compound; symmetry; system; functional; remark; result; lab value
Li2AuTl; F-43m; electrons; r²SCAN+SOC; The undoped crystal's own electrons and holes change the coefficient by 10 μV/K or more up to 10²¹ per cm³ at 300 K, up to 10²¹ at 600 K and up to 10²¹ at 900 K, and the second set's often at heavier doping and lower temperature too. Those values hang on the overlap, and on giving electrons and holes the same relaxation time. r2SCAN can close a real gap. HSE06 gives these bands no gap; "thermoelectric power (TEP) at 600 K with doping of 1e+18 per cubic centimetre -1 μV/K; thermoelectric power (TEP) at 600 K with doping of 1e+19 per cubic centimetre -1 μV/K; thermoelectric power (TEP) at 600 K with doping of 1e+20 per cubic centimetre -1 μV/K; thermoelectric power (TEP) at 600 K with doping of 1e+21 per cubic centimetre 0 μV/K"; -
MgAuF5; P-1, No. 2; -; GGA-PBEsol; -; "length of lattice vector a 3.806 angstrom; b-axis length 5.015 angstrom; lattice constant c 5.416 angstrom; volumetric mass density 5.424 g cm⁻³"; -
Na2Sr3PbO6; C2/m, No. 12; -; r²SCAN+SOC; -; r²SCAN energy gap with spin-orbit interaction 2.06 eV; -
Ba3P2Se8; P21/c, No. 14; Mn_Ba, 4e (0.42, 0.52, 0.33); r²SCAN+rVV10 with HSE06 band edges; -; "unpaired electron count at charge +1 4; unpaired electron count at charge 0 5; unpaired electron count at charge -1 4"; -
Ca2IrSn8; P4/mmm, No. 123; -; r²SCAN; -; calculated band-gap energy 0.00 eV; -
IrSbS; Pbca, No. 61; -; HSE; -; calculated band-gap energy 2.09 eV; -
As2Se3; C2/m, No. 12; -; r²SCAN+D3(BJ); -; volume per atom 24.0 Å³ per atom; volume 23.13 Å³/atom (diffraction)
Ca6Ge2NF; Fm-3m; -; r²SCAN; -; "Bader volume averaged over Ca sites 14.7 Å^3; Bader volume averaged over Ge sites 49.2 Å^3; Bader volume averaged over N sites 17.3 Å^3; Bader volume averaged over F sites 13.8 Å^3"; -